{"compound": "Ca2PtTe2Cl4", "space_group": "P-3m1", "method": "vdW-DF3-opt2", "net magnetization [μB/atom]": 0.00}
{"compound": "tetragonal ordered Ga₀.₇₅Al₀.₂₅P", "space_group": "No. 115", "method": "GGA-PBEsol", "Debye temperature (elastic) [K]": 451.2}
{"compound": "rhombohedral CoSiF₆ (cobalt hexafluorosilicate)", "space_group": "No. 148", "method": "r2SCAN+U", "ρ [g/cm3]": 3.75, "ΔE vs. competing phases [meV per atom]": -29}
{"compound": "tetragonal ordered AlP₀.₅Sb₀.₅", "space_group": "No. 115", "system": "under 1 GPa", "method": "GGA-PBEsol", "lattice parameter a [angstrom]": 4.087, "c-axis lattice parameter [angstrom]": 5.795, "ρ [g/cm3]": 3.545, "average distance from each atom to its closest neighbor [angstrom]": 2.460, "smallest first-neighbour distance of aluminum [angstrom]": 2.412, "maximum distance from Al to its first-shell neighbors [angstrom]": 2.606}
{"compound": "TaRuCN", "space_group": "P3m1", "method": "MACE-MPA-0 (machine-learned potential)", "lowest ω_opt(Γ) (< 0 if imaginary) [cm-1]": 53.66}
{"compound": "cubic ScAu₂Zn", "space_group": "No. 225", "method": "r²SCAN", "cell volume per atom [Å3/atom]": 17.4}
{"compound": "RbPdPb", "space_group": "P21/m", "method": "r²SCAN", "resistivity ρ at 300 K [μΩ cm]": 61.2}
{"compound": "tetragonal Cu₁₆Si₁₁O₂₄", "space_group": "No. 81", "method": "r²SCAN", "heat of formation [eV/atom]": -1.92}
{"compound": "tetragonal LiSrAlSb₂", "space_group": "No. 119", "method": "r2SCAN+rVV10", "remark": "without LO-TO splitting", "maximum zone-center phonon frequency (no LO-TO splitting) [cm-1]": 358}
{"compound": "monoclinic ordered GeSe₀.₅Te₀.₅", "space_group": "No. 11", "system": "2D sheet, 2-layer", "method": "rev-vdW-DF2", "remark": "doubtful: the cells may differ in a second way, such as a distortion that only some of them made, so their differences needn't come from the stated change", "cleaving energy [J m-2]": 0.49}
{"compound": "monoclinic Hg₃MoO₆", "space_group": "No. 5", "method": "r2SCAN+rVV10", "computed minimum direct energy gap [eV]": 1.17}
{"compound": "orthorhombic SrCu", "space_group": "No. 63", "method": "r²SCAN", "resistivity ρ at 300 K [μΩ cm]": 14.2}
{"compound": "trigonal Li₂MnN₂", "space_group": "No. 164", "method": "r²SCAN", "site magnetic moment (max.) [Bohr magnetons]": 2.59, "magnetisation μ0M [T]": 0.00, "energy by which FM order is favored over the best competing order [meV per magnetic atom]": -8}
{"compound": "BiGaO3", "space_group": "Cm", "method": "r2SCAN, at 0 K, by one route", "spontaneous polarization [μC cm⁻²]": 153.0}
{"compound": "rhombohedral MgAl₂Se₄", "space_group": "No. 166", "method": "HSEsol", "net magnetization [μB/atom]": 0.00}
{"compound": "trigonal LuAgTe₂", "space_group": "No. 164", "method": "HSE", "computed minimum direct energy gap [eV]": 2.04}
{"compound": "monoclinic Mg₃SiS₄Br₂", "space_group": "No. 4", "method": "HSE", "computed bandgap energy [eV]": 4.60}
{"compound": "orthorhombic K₂Si₂O₅ (potassium disilicate)", "space_group": "No. 43", "method": "r2SCAN+rVV10", "ρ [g/cm3]": 2.51, "E_coh per atom [eV/atom]": 5.60, "experiment": "K2Si2O5 (phase not stated): density 2.456 g/cm³ (298 K)"}
{"compound": "Cu3In2Ga", "space_group": "P6/mmm", "method": "r²SCAN", "cell volume per atom [Å3/atom]": 17.4}
{"compound": "orthorhombic WGeSi", "space_group": "No. 43", "method": "SCAN", "DOS near EF (about ±0.2 eV) [states/eV per atom]": 0.348}
{"compound": "RbB3O5", "space_group": "P212121", "method": "r²SCAN", "clamped-ion permittivity ε∞ computed with the r2SCAN functional": 2.37}
{"compound": "NiAl2", "space_group": "P-3m1", "system": "neutral Ni vacancy, 27-atom cell, Ni-rich", "method": "r2SCAN+rVV10", "remark": "doubtful: it includes the strain energy of another functional's geometry", "defect formation energy [eV]": 1.75}
{"compound": "triclinic TaWO₅(ClO₂)", "space_group": "No. 2", "method": "r²SCAN", "high-frequency dielectric constant": 4.71}
{"compound": "antifluorite magnesium stannide", "space_group": "No. 225", "system": "biaxially strained by +1.5% in the (001) plane", "method": "GGA-PBEsol", "lowest ω_opt(Γ) (< 0 if imaginary) [cm-1]": 183.0}
{"compound": "tetragonal bismuth oxychloride", "method": "r2SCAN+D3", "cell volume per atom [Å3/atom]": 18.6, "experiment": "volume 18.49 Å³/atom (293 K, diffraction)"}
{"compound": "trigonal HfSn₃S₈", "space_group": "No. 164", "system": "2D sheet, 2-layer", "method": "r2SCAN+D3(BJ)", "cleaving energy [J m-2]": 0.31}
{"compound": "tetragonal ordered In₀.₅Ga₀.₅Sb", "space_group": "No. 123", "method": "GGA-PBE", "lowest ω_opt(Γ) (< 0 if imaginary) [cm-1]": -108.7}
{"compound": "tetragonal LaOBr (lanthanum oxybromide)", "space_group": "No. 129", "method": "r2SCAN+rVV10", "ρ [g/cm3]": 6.13, "ΔE vs. competing phases [meV per atom]": -184, "E_coh per atom [eV/atom]": 6.19, "experiment": "density 6.11 g/cm³ (PbFCl type, X-ray density from lattice constants, X-ray diffraction)"}
{"compound": "Lu3GaZr2F20", "space_group": "P1", "method": "HSE06, on the structure from r2SCAN, of the electrons alone, at long wavelengths", "n (HSE06)": 1.430, "birefringence at the HSE06 level": 0.027}
{"compound": "orthorhombic PbGe₂S₄", "space_group": "No. 40", "method": "DD-r2SCANH with spin-orbit coupling", "computed bandgap energy [eV]": 1.97}
{"compound": "InGa3P3Sb", "space_group": "Pmm2", "system": "+2.4% uniaxial strain along [100]", "method": "GGA-PBE", "cell volume per atom [Å3/atom]": 24.5}
{"compound": "monoclinic Sr₂SnB₆S₁₂", "space_group": "No. 9", "method": "r²SCAN", "cell volume per atom [Å3/atom]": 22.3}